First-principles data

When α-GaO4P is calculated with r²SCAN, the computed smallest valence-to-conduction band separation at the same k-point is 5.51 eV. In experiments on it, the band gap is 7.1 eV. When ZnMn2O3 (Imm2) is calculated with r2SCAN+U, the computed smallest valence-to-conduction band separation at the same k-point is 0.88 eV. We ran HSE06 on NbSe2Cl2 (C2/m) and found that its computed smallest valence-to-conduction band separation at the same k-point is 2.09 eV, its density is 3.76 g cm⁻³ and its energy above the lowest-energy combination of other phases is 5 meV/atom. We ran HSE06 on IOSc (Pmmn) and found that its computed smallest valence-to-conduction band separation at the same k-point is 3.37 eV. When NaAgSnSe2 (P21/m) is calculated with HSEsol, the computed smallest valence-to-conduction band separation at the same k-point is 0.88 eV, the density is 5.60 g cm⁻³ and the energy above the lowest-energy combination of other phases is 28 meV/atom. We ran HSE06 on AgAuI2 (I-42d) and found that its computed smallest valence-to-conduction band separation at the same k-point is 1.52 eV. When 3R-AgO2Sc is calculated with HSE06, the computed smallest valence-to-conduction band separation at the same k-point is 4.16 eV, the density is 5.54 g cm⁻³ and the energy above the lowest-energy combination of other phases is -28 meV/atom. When NaSbSe2 (Cc) is calculated with HSE06, the computed smallest valence-to-conduction band separation at the same k-point is 1.46 eV. As measured, NaSbSe2 (Fm-3m) has a band gap of 1.3 eV (298 K, approximate). When AlNaO6Si2 jadeite is calculated with r²SCAN, the computed smallest valence-to-conduction band separation at the same k-point is 6.35 eV. When α-ClHfN is calculated with HSE06+D3, the computed smallest valence-to-conduction band separation at the same k-point is 3.29 eV, the density is 6.74 g cm⁻³ and the energy above the lowest-energy combination of other phases is 49 meV/atom. As measured, ClHfN (R-3m) has a smallest direct gap of 4.0 eV (powder, optical spectroscopy). We ran HSE06 on AgCs2LiPo2 (Pmma) and found that its computed smallest valence-to-conduction band separation at the same k-point is 1.44 eV and its computed band gap in the presence of spin-orbit coupling is 0.79 eV. We ran r2SCAN+D3 on YOBr (Cmcm) and found that its computed smallest valence-to-conduction band separation at the same k-point is 5.18 eV. We ran r2SCAN+rVV10 on H2LiN (P2/c) and found that its computed smallest valence-to-conduction band separation at the same k-point is 3.29 eV. We ran HSE06 on AlLiO2 (P6_3mc) and found that its computed smallest valence-to-conduction band separation at the same k-point is 8.44 eV, its density is 3.39 g cm⁻³ and its energy above the lowest-energy combination of other phases is 39 meV/atom. In experiments on AlLiO2 (phase not stated), the density is 2.55 g/cm³. We ran r²SCAN on CuFeKS3Tl (P2/c) and found that its computed smallest valence-to-conduction band separation at the same k-point is 0.45 eV. We ran HSE06 on Te3Y2 (Fddd) and found that its computed smallest valence-to-conduction band separation at the same k-point is 1.17 eV. When CdLiNaSe2 (P3m1) is calculated with HSE06, the computed smallest valence-to-conduction band separation at the same k-point is 2.06 eV. We ran HSE06 on beta-NaFeO2-type GaLiS2 and found that its computed smallest valence-to-conduction band separation at the same k-point is 4.25 eV. When GaLiS2 (Pna21) is measured, the band gap is 4.15 eV. When I3Ra5SbSn (Cm) is calculated with HSE06, the computed smallest valence-to-conduction band separation at the same k-point is 0.47 eV. When AlGdTe4Zn (Pnma) is calculated with r2SCAN+rVV10, the computed smallest valence-to-conduction band separation at the same k-point is 0.51 eV. We ran HSE06 on GeLi2P2 (I-42d) and found that its computed smallest valence-to-conduction band separation at the same k-point is 1.86 eV, its density is 2.68 g cm⁻³ and its energy above the lowest-energy combination of other phases is -8 meV/atom. When NaEuPO4 (P-3m1) is calculated with r²SCAN, the computed smallest valence-to-conduction band separation at the same k-point is 1.24 eV. When BNa3O3 (Pmmn) is calculated with HSE06, the computed smallest valence-to-conduction band separation at the same k-point is 4.95 eV. We ran r2SCAN+U on Cs9F9Mn2O2 (I4/mmm) and found that its computed smallest valence-to-conduction band separation at the same k-point is 1.87 eV. We ran HSE06 on CsO3Pa (Cmmm) and found that its computed smallest valence-to-conduction band separation at the same k-point is 5.00 eV. We ran HSE06 on AlAs2CsS5 (C222_1) and found that its computed smallest valence-to-conduction band separation at the same k-point is 3.39 eV. When SmBiV2O8 (I4132) is calculated with HSE06 (remark: 4f levels left out), the computed smallest valence-to-conduction band separation at the same k-point is 4.12 eV. We ran HSE06 on Ca2Se4Si (Fd-3m) and found that its computed smallest valence-to-conduction band separation at the same k-point is 0.91 eV. When rorisite (CaClF) (P4/nmm) is calculated with HSE06, the computed smallest valence-to-conduction band separation at the same k-point is 7.29 eV. When Na2CaZn3As4 (Imm2) is calculated with HSE06, the computed smallest valence-to-conduction band separation at the same k-point is 0.65 eV. When KO13P4Ta (P2_12_12_1) is calculated with HSE06, the computed smallest valence-to-conduction band separation at the same k-point is 5.47 eV and the computed band gap in the presence of spin-orbit coupling is 5.38 eV. We ran r2SCANh on β-SbO2 (C2/c) and found that its computed smallest valence-to-conduction band separation at the same k-point is 3.67 eV, its density is 6.68 g cm⁻³ and its energy above the lowest-energy combination of other phases is -85 meV/atom. When SbO2 (phase not stated) is measured, the density is 6.64 g/cm³ (artificial, from specific gravity). When SbO2 (Pna21) is measured, the band gap is 3.26 eV (powder, UV-vis absorption at room temperature).